First-principles data

* BaLu2O4 [No. 63], absolute temperature 300 K: r2SCAN lattice thermal conductivity 7.5 W/(m K), isotopically pure lattice thermal conductivity 7.5 W/(m K), lattice thermal conductivity at a grain size of 100 nm 5.2 W/(m K), thermal diffusivity due to phonons 3.2 mm²/s, constant-volume volumetric heat capacity ρc_v 2.35 MJ/(m³ K), heat-capacity-weighted phonon–phonon linewidth in per cent of frequency 2.3
* Ba2VO(PO4)2 [No. 15], absolute temperature 300 K: r2SCAN+U lattice thermal conductivity κL in the a direction 1.3 W/(m K), b-direction phonon thermal conductivity kph 0.77 W/(m K), phonon thermal conductivity parallel to c 1.7 W/(m K)
* half-Heusler LuNiBi [No. 216], absolute temperature 600 K: r2SCAN lattice thermal conductivity 6.1 W/(m K), isotopically pure lattice thermal conductivity 6.1 W/(m K), lattice thermal conductivity at a grain size of 100 nm 4.2 W/(m K), thermal diffusivity due to phonons 3.2 mm²/s, constant-volume volumetric heat capacity ρc_v 1.92 MJ/(m³ K), heat-capacity-weighted phonon–phonon linewidth in per cent of frequency 2.0
* Mg2Si5N8 [No. 9], absolute temperature 300 K: r2SCAN lattice thermal conductivity κL in the a direction 9.9 W/(m K), b-direction phonon thermal conductivity kph 6.7 W/(m K), phonon thermal conductivity parallel to c 12 W/(m K)
* GaSiTe3 [No. 162], absolute temperature 300 K: r2SCAN+rVV10 lattice thermal conductivity 1.3 W/(m K), isotopically pure lattice thermal conductivity 1.3 W/(m K), lattice thermal conductivity at a grain size of 100 nm 0.94 W/(m K), thermal diffusivity due to phonons 0.94 mm²/s, constant-volume volumetric heat capacity ρc_v 1.33 MJ/(m³ K), heat-capacity-weighted phonon–phonon linewidth in per cent of frequency 4.9
* monazite NdPO4, absolute temperature 300 K: r2SCAN lattice thermal conductivity 3.7 W/(m K), isotopically pure lattice thermal conductivity 3.7 W/(m K), lattice thermal conductivity at a grain size of 100 nm 2.8 W/(m K), thermal diffusivity due to phonons 1.6 mm²/s, constant-volume volumetric heat capacity ρc_v 2.27 MJ/(m³ K), heat-capacity-weighted phonon–phonon linewidth in per cent of frequency 1.7; vs measured: thermal conductivity = 4.4 W/(m K) (polycrystal, 323 K)
* GeSe [No. 166], absolute temperature 300 K: r2SCAN+rVV10 lattice thermal conductivity κL in the a direction 8.2 W/(m K), b-direction phonon thermal conductivity kph 8.2 W/(m K), phonon thermal conductivity parallel to c 1.2 W/(m K); vs measured: GeSe (Pnma): thermal conductivity = 2.2 W/(m K) (polycrystal, 300 K)
* Zn2V3O8 [C2/m], at 300 K: r2SCAN+U lattice thermal conductivity 5.0 W/(m K), isotopically pure lattice thermal conductivity 5.0 W/(m K), lattice thermal conductivity at a grain size of 100 nm 3.4 W/(m K), thermal diffusivity due to phonons 1.7 mm²/s, constant-volume volumetric heat capacity ρc_v 2.94 MJ/(m³ K), heat-capacity-weighted phonon–phonon linewidth in per cent of frequency 4.5
* BaLaMnNbO6 [No. 1], absolute temperature 300 K: r2SCAN+U lattice thermal conductivity 2.7 W/(m K), isotopically pure lattice thermal conductivity 2.7 W/(m K), lattice thermal conductivity at a grain size of 100 nm 1.9 W/(m K), thermal diffusivity due to phonons 1.1 mm²/s, constant-volume volumetric heat capacity ρc_v 2.50 MJ/(m³ K), heat-capacity-weighted phonon–phonon linewidth in per cent of frequency 4.6
* La2ScInO6 [No. 14], absolute temperature 600 K: r2SCAN lattice thermal conductivity κL in the a direction 2.3 W/(m K), b-direction phonon thermal conductivity kph 2.1 W/(m K), phonon thermal conductivity parallel to c 2.2 W/(m K)
* MoTeSe [No. 160], absolute temperature 600 K: r2SCAN+rVV10 lattice thermal conductivity 11 W/(m K), isotopically pure lattice thermal conductivity 11 W/(m K), lattice thermal conductivity at a grain size of 100 nm 6.7 W/(m K), thermal diffusivity due to phonons 6.2 mm²/s, constant-volume volumetric heat capacity ρc_v 1.77 MJ/(m³ K), heat-capacity-weighted phonon–phonon linewidth in per cent of frequency 0.80
* gamma-PdCl2 [No. 14], absolute temperature 300 K: r2SCAN+rVV10 lattice thermal conductivity κL in the a direction 2.1 W/(m K), b-direction phonon thermal conductivity kph 3.9 W/(m K), phonon thermal conductivity parallel to c 9.6 W/(m K)
* AgCuF6 [No. 148], absolute temperature 600 K: r2SCAN lattice thermal conductivity κL in the a direction 3.8 W/(m K), b-direction phonon thermal conductivity kph 3.8 W/(m K), phonon thermal conductivity parallel to c 5.5 W/(m K)
* MnAs2O4 [No. 135], absolute temperature 300 K: r2SCAN+U lattice thermal conductivity 4.0 W/(m K), isotopically pure lattice thermal conductivity 4.0 W/(m K), lattice thermal conductivity at a grain size of 100 nm 3.0 W/(m K), thermal diffusivity due to phonons 1.8 mm²/s, constant-volume volumetric heat capacity ρc_v 2.17 MJ/(m³ K), heat-capacity-weighted phonon–phonon linewidth in per cent of frequency 2.5
* Ni2PtS6 [No. 12], absolute temperature 600 K: r2SCAN+rVV10 lattice thermal conductivity 23 W/(m K), isotopically pure lattice thermal conductivity 23 W/(m K), lattice thermal conductivity at a grain size of 100 nm 13 W/(m K), thermal diffusivity due to phonons 10 mm²/s, constant-volume volumetric heat capacity ρc_v 2.22 MJ/(m³ K), heat-capacity-weighted phonon–phonon linewidth in per cent of frequency 0.74
* ordered W0.25Mo0.75Te0.5Se0.5S [No. 156], absolute temperature 300 K: r2SCAN+rVV10 (remark: metallic, and in good metals electrons carry most of the heat; the lattice part leaves out scattering by electrons, so may be too high) lattice thermal conductivity κL in the a direction 60 W/(m K), b-direction phonon thermal conductivity kph 60 W/(m K), phonon thermal conductivity parallel to c 0.90 W/(m K)
* Y2BiO2 [No. 139], absolute temperature 600 K: r2SCAN (remark: metallic, and in good metals electrons carry most of the heat; the lattice part leaves out scattering by electrons, so may be too high) lattice thermal conductivity 2.1 W/(m K), isotopically pure lattice thermal conductivity 2.1 W/(m K), lattice thermal conductivity at a grain size of 100 nm 2.0 W/(m K), thermal diffusivity due to phonons 1.1 mm²/s, constant-volume volumetric heat capacity ρc_v 1.96 MJ/(m³ K), heat-capacity-weighted phonon–phonon linewidth in per cent of frequency 6.0
* Bi2FeAlO6 [No. 146], absolute temperature 300 K: r2SCAN+U lattice thermal conductivity 3.4 W/(m K), isotopically pure lattice thermal conductivity 3.4 W/(m K), lattice thermal conductivity at a grain size of 100 nm 2.3 W/(m K), thermal diffusivity due to phonons 1.2 mm²/s, constant-volume volumetric heat capacity ρc_v 2.77 MJ/(m³ K), heat-capacity-weighted phonon–phonon linewidth in per cent of frequency 4.2
* Sr3Ga4O9 [No. 2], absolute temperature 600 K: r2SCAN lattice thermal conductivity κL in the a direction 1.2 W/(m K), b-direction phonon thermal conductivity kph 1.4 W/(m K), phonon thermal conductivity parallel to c 1.4 W/(m K)
* BaTm2Se4 [No. 62], absolute temperature 300 K: r2SCAN+rVV10 lattice thermal conductivity κL in the a direction 1.9 W/(m K), b-direction phonon thermal conductivity kph 4.0 W/(m K), phonon thermal conductivity parallel to c 2.0 W/(m K)
* Mn2GaCr3S8 [No. 166], absolute temperature 300 K: r2SCAN lattice thermal conductivity κL in the a direction 11 W/(m K), b-direction phonon thermal conductivity kph 11 W/(m K), phonon thermal conductivity parallel to c 11 W/(m K)
* Zn4BeS5 [No. 119], absolute temperature 600 K: r2SCAN lattice thermal conductivity 8.3 W/(m K), isotopically pure lattice thermal conductivity 8.5 W/(m K), lattice thermal conductivity at a grain size of 100 nm 4.2 W/(m K), thermal diffusivity due to phonons 3.8 mm²/s, constant-volume volumetric heat capacity ρc_v 2.16 MJ/(m³ K), heat-capacity-weighted phonon–phonon linewidth in per cent of frequency 2.9
* Ba2MgSi2O7 [No. 15], absolute temperature 600 K: r2SCAN lattice thermal conductivity 2.1 W/(m K), isotopically pure lattice thermal conductivity 2.1 W/(m K), lattice thermal conductivity at a grain size of 100 nm 1.8 W/(m K), thermal diffusivity due to phonons 0.84 mm²/s, constant-volume volumetric heat capacity ρc_v 2.48 MJ/(m³ K), heat-capacity-weighted phonon–phonon linewidth in per cent of frequency 4.8
* Mg2MnSc2S6 [No. 12], absolute temperature 300 K: r2SCAN lattice thermal conductivity κL in the a direction 3.5 W/(m K), b-direction phonon thermal conductivity kph 2.3 W/(m K), phonon thermal conductivity parallel to c 2.9 W/(m K)